Calculations on orthorhombic Ba2SiSe4 (space group Ama2) with r2SCAN+rVV10 yield an average volume per atom of 31.5 Å³/atom.
Calculations on monoclinic Na2ScInSi4O12 (space group C2) with DFT (r2SCAN) yield an average volume per atom of 11.5 Å³/atom.
With DFT (PBEsol), we obtain for Y4Pt2N (space group Fd-3m) an average volume per atom of 19.9 Å³/atom.
With DFT (r2SCAN), we obtain for orthorhombic CsNa2YBi2 (space group Pbcm) an average volume per atom of 39.5 Å³/atom.
Calculations on V2Ni2In (space group P4/mbm) with DFT (r2SCAN) yield an average volume per atom of 13.9 Å³/atom.
With DFT (PBEsol), we obtain for AuCu2In4 (space group P-1) an average volume per atom of 19.7 Å³/atom.
With MACE-MPA-0 (machine-learned potential), we obtain for cubic Be3ZnSe4 (space group P-43m) an average volume per atom of 19.0 Å³/atom.
With r2SCAN+rVV10, we obtain for orthorhombic AgHg2BS4 (space group Pmn2_1) an average volume per atom of 20.5 Å³/atom.
With r2SCAN+rVV10, we obtain for Cu2GaBS4 (space group I-4) an average volume per atom of 16.1 Å³/atom.
With DFT (r2SCAN), we obtain for trigonal InSnSb (space group P3m1) an average volume per atom of 29.5 Å³/atom.
Calculations on Cd2ZnTe3 (space group P3m1) (+0.5% biaxial strain in the (0001) plane) with SevenNet-0 (machine-learned potential) yield an average volume per atom of 34.2 Å³/atom.
Calculations on tetragonal Pd4Ni (space group I4/mmm) with vdW-DF-cx yield an average volume per atom of 13.9 Å³/atom.
With CHGNet 0.3.0 (machine-learned potential), we obtain for hexagonal nickel monoboride (space group P6_3/mmc) an average volume per atom of 8.4 Å³/atom. Experiment gives NiB (Cmcm) a volume of 8.02 Å³/atom (diffraction).
Calculations on monoclinic ZrTa2B (space group C2/m) with PET-MAD-S 1.6 (machine-learned potential) yield an average volume per atom of 17.0 Å³/atom.
Calculations on tetragonal BiSeO (space group I4/mmm) (P = 6 GPa) with DFT (r2SCAN) yield an average volume per atom of 19.3 Å³/atom.
Calculations on La8Ir4Pd (space group C2/m) with DFT (r2SCAN) yield an average volume per atom of 31.5 Å³/atom.